First-principles data

BeO (space group F-43m) by harmonic phonons in HSE06 (as a correction to r²SCAN's) → ratio of the lowest phonon gap's upper edge to its lower (1 if there is no gap) by HSE06 1.07, zero-point energy by HSE06 118.5 meV per atom, vibrational entropy at 298 K by HSE06 13.2 J/(mol K), harmonic heat capacity at 298 K by HSE06 24.6 J/(mol K); vs experiment: BeO (P63mc): standard entropy = 14 J/(mol K) (298.15 K, evaluated compilation), heat capacity = 24.92 J/(mol K)
Ga2SrO4 (space group Pnma), element: Sr by harmonic phonons in HSE06 (as a correction to r²SCAN's) → ratio of the lowest phonon gap's upper edge to its lower (1 if there is no gap) by HSE06 1, zero-point energy by HSE06 63.0 meV per atom, vibrational entropy at 298 K by HSE06 133.0 J/(mol K), harmonic heat capacity at 298 K by HSE06 137.2 J/(mol K), mean frequency of Sr's vibrations by HSE06 175 cm⁻¹, mean force constant of Sr by HSE06 183 N/m
RhMnSm2O6 (space group P-1), element: O by harmonic phonons in HSE06 (with PBEsol+U's Born charges) → ratio of the lowest phonon gap's upper edge to its lower (1 if there is no gap) by HSE06 1, zero-point energy by HSE06 63.3 meV per atom, vibrational entropy at 298 K by HSE06 199 J/(mol K), harmonic heat capacity at 298 K by HSE06 195 J/(mol K), mean frequency of O's phonons by HSE06 432 cm⁻¹, mean force constant of O by HSE06 195 N/m
NbTa2B3O12 (space group I4_1/amd) by harmonic phonons in HSE06 (as a correction to r²SCAN's) → ratio of the lowest phonon gap's upper edge to its lower (1 if there is no gap) by HSE06 1.03, zero-point energy by HSE06 103.1 meV per atom, vibrational entropy at 298 K by HSE06 203 J/(mol K), harmonic heat capacity at 298 K by HSE06 263 J/(mol K)
beta-TiAl2O5 by harmonic phonons in HSE06 (as a correction to r²SCAN's) → ratio of the lowest phonon gap's upper edge to its lower (1 if there is no gap) by HSE06 1, zero-point energy by HSE06 85.4 meV per atom, vibrational entropy at 298 K by HSE06 104.0 J/(mol K), harmonic heat capacity at 298 K by HSE06 133.6 J/(mol K); vs experiment: standard entropy = 109.6 J/(mol K) (rhomb, 298 K), heat capacity = 136.4 J/(mol K) (298 K)